Calculated properties

orthorhombic Ni2PtIrO8 (Cmmm, no. 65)
functional: r²SCAN
energy of formation: -0.84 eV/atom

InGa3N4 (P-43m), interstitial N
functional: r2SCAN with HSE06 band edges
remark: further charges may be stable
unpaired electrons (charge +3): 0.00
unpaired electrons (charge +2): 1
unpaired electrons (charge +1): 2
unpaired electrons (charge 0): 1

tetragonal CaPd2Sn (P4/mmm, no. 123)
functional: GGA-PBEsol
lowest optical phonon at the zone centre (negative if imaginary): 55.62 cm⁻¹
resistivity from phonons at 300 K (in the basal plane): 18.28 μΩ cm
resistivity from phonons at 300 K (along c): 14.31 μΩ cm
electron-phonon coupling constant λ: 0.448
electrons' mean free path at 300 K: 9.627 nm

rhombohedral Sc2In2GaN5 (R-3m, no. 166), neutral missing N atom (VN) (next to 6 In), 30-atom cell, from the pure elements
functional: vdW-DF3-opt1
remark: doubtful: it includes the strain energy of another functional's geometry
defect formation energy: 2.01 eV

monoclinic Ba2Ti3Se8 (C2/m, no. 12)
functional: r2SCAN+rVV10
nearest neighbours (Ti–Se): 2.49 Å
nearest neighbours (Ba–Se): 3.16 Å

monoclinic Gd2Zr2O7 (C2/m, no. 12)
functional: HSE
net moment: 1.27 μB/atom

monoclinic W2Co3Rh3 (Pm, no. 6)
functional: r²SCAN
nearest neighbours (W–Co): 2.55 Å
nearest neighbours (Co–Co): 2.57 Å
nearest neighbours (W–Rh): 2.57 Å
nearest neighbours (Co–Rh): 2.58 Å

orthorhombic SbSeI (Pnma, no. 62)
functional: rev-vdW-DF2
volume: 32.1 Å³/atom
lab value: volume = 31.15 Å³/atom (diffraction)

monoclinic Cu3GaAl2Se6 (C2, no. 5)
functional: r²SCAN
remark: signs depend on the cell's orientation
piezoelectric stress coefficient (e14): 0.02 C/m²
piezoelectric stress coefficient (e16): -0.03 C/m²
piezoelectric stress coefficient (e21): -0.01 C/m²
piezoelectric stress coefficient (e22): 0.00 C/m²
piezoelectric stress coefficient (e23): 0.01 C/m²
piezoelectric stress coefficient (e25): 0.01 C/m²

NaCl-type LaSe
functional: r2SCAN+rVV10
energy of formation: -2.27 eV/atom
lab value: formation enthalpy = -398.5 kJ/mol, or -2.0651 eV/atom (298 K)

a-Ta0.2857O0.7143, substitutional Pt impurity at the Ta site (PtTa), mean over sites, Fermi level at the valence band's top, against fcc Pt and bcc Ta
functional: r²SCAN
remark: the same calculation in HSE06 failed its lab check; a learned potential made the glass
formation energy (charge 0): 10.72 eV
formation energy (charge -1): 11.67 eV
formation energy (charge -2): 13.97 eV
formation energy (charge -3): 16.09 eV
formation energy (charge -4): 19.52 eV

Y2Te3 (Pnma), no spin
functional: vdW-DF3-opt2
volume: 29.8 Å³/atom

gallium arsenide/AlP0.8125Sb0.1875 heterojunction, (001) orientation, at the in-plane lattice constant of GaAs
functional: HSE06 + SOC
hole barrier from the first layer into the second: 0.449 eV
calculated first layer's gap: 1.304 eV
calculated second layer's gap: 1.522 eV

monoclinic Ag5Cu3HP4O16 (C2/c, no. 15)
functional: r2SCAN shifted to the HSE06 gap
refractive index at 589 nm (nearly perpendicular to the bc plane): 1.90
refractive index at 589 nm (along b): 1.92
refractive index at 589 nm (at 6° from c): 1.97

rhombohedral GeHfO3 (R3m, no. 160)
functional: GGA-PBEsol
mean electron mass: 0.63 m_e

orthorhombic HgCrO4 (Pnma, no. 62)
functional: HSE
calculated least direct gap: 3.29 eV

cubic ErPdCu4 (F-43m, no. 216)
functional: r²SCAN
mean Bader basin volume (Er): 14.1 Å³
mean Bader basin volume (Pd): 19.0 Å³
mean Bader basin volume (Cu): 12.9 Å³

hexagonal Sr2Si (P63/mmc, no. 194)
functional: r²SCAN
mean Bader charge (Sr): 1.23 e
mean Bader charge (Si): -2.47 e

monoclinic Sc6ZnGa3 (P21/m, no. 11)
functional: r²SCAN
states at the Fermi level per eV per atom of its element (Sc 3d): 0.91
states at the Fermi level per eV per atom of its element (Zn 3d): 0.024
states at the Fermi level per eV per atom of its element (Ga 4s): 0.013
states at the Fermi level per eV per atom of its element (Ga 4p): 0.24

langasite-type La3Zn3Ge2SbO14
functional: r²SCAN
energy of formation: -2.44 eV/atom

Fd-3m YNi2(100) on Pnma TiSi(210)
functional: r2SCAN+rVV10
work of separation: 3.23 J/m²
shortest distance across: 2.26 Å
contact potential: -0.468 eV

orthorhombic Ag2Sb2TeSe (Pmc21, no. 26), 1 + 1 superlattice
functional: LAK
remark: doubtful: it includes the strain energy of another functional's geometry
energy of formation: -0.14 eV/atom

tetragonal Ta2W2Mo (I4mm, no. 107)
functional: MACE-MPA-0 (machine-learned potential)
volume: 16.7 Å³/atom

tetragonal LaHfPt (P4/nmm, no. 129)
functional: r²SCAN
field gradient's asymmetry (La): 0.00
field gradient's asymmetry (Hf): 0.00

Zr4CoPd (P4/mcc)
functional: r²SCAN
energy of formation: -0.33 eV/atom

tetragonal Mn2RhIr (I4/mmm, no. 139)
functional: r²SCAN
elastic constant (C11): 320 GPa
elastic constant (C12): 109 GPa
elastic constant (C13): 159 GPa
elastic constant (C33): 290 GPa
elastic constant (C44): 172 GPa
elastic constant (C66): 160 GPa

LiMn2F6 (C2)
functional: r2SCAN+U shifted to the HSE06 gap
refractive index at 589 nm (at 37° from c): 1.47
refractive index at 589 nm (at 35° from a): 1.58
refractive index at 589 nm (along b): 1.77

CdTaSbO6 (P-31c)
functional: r²SCAN
calculated least direct gap: 3.49 eV
calculated band gap with spin-orbit coupling: 3.22 eV

MgGa2Se4 (I-4)
functional: r2SCAN+rVV10
distance to the next valence band: 0.00 eV

trigonal KLiCeBr6 (P-31c, no. 163)
functional: r2SCAN+rVV10
electrons per atom (filled shells, K 3p): 6.0
band centre from the valence band top (filled shells, K 3p): -11.50 eV
electrons per atom (filled shells, Ce 5d): 2.0
electrons per atom (filled shells, Ce 4f): 1.0
band centre from the valence band top (filled shells, Ce 4f): -0.52 eV
electrons per atom (filled shells, Br 4p): 5.4

monoclinic C3H5N3S (P21/c, no. 14)
functional: HSE
calculated band gap: 4.44 eV

monoclinic C5H5Cl2Ru (C2/c, no. 15)
functional: r2SCAN+rVV10 shifted to the HSE06 gap
calculated onset above band gap: 0.01 eV
onset of direct absorption at 10 per μm: 3.35 eV
direct absorption at 589 nm: 0.00 per μm
efficiency of an ideal solar cell 0.5 μm thick by direct absorption: 11.4 %